1. rhombohedral perovskite LaAlO3, at 4 GPa: LDA (VWN) theoretical Eg 3.92 eV; vs experimental value: LaAlO3 (R-3c) at ambient pressure: band gap 5.6 eV (single crystal, optical measurement)